Computed values

Compound & Symmetry & System & Theory & Computed direct gap Eg,dir [eV] & observed \\
\hline
gamma-Si3N4 & Fd-3m & +2.4% uniaxial strain along [001], other dimensions held & hybrid DFT (HSE06) & 4.527 & unstrained Si3N4 (cubic spinel, Fd-3m): band gap 4.8 eV (powder, soft X-ray absorption and emission spectroscopy) \\
ZnZrO3 (zinc zirconate) & R-3 & in the unit cell of ZnTiO3 & PBE0 & 6.361 & - \\
Ba3Ga2O6 & I4/mmm & - & hybrid DFT (HSE06) & 2.983 & - \\
CSe2 (carbon diselenide) & R-3c & - & hybrid DFT (HSE06) & 2.985 & - \\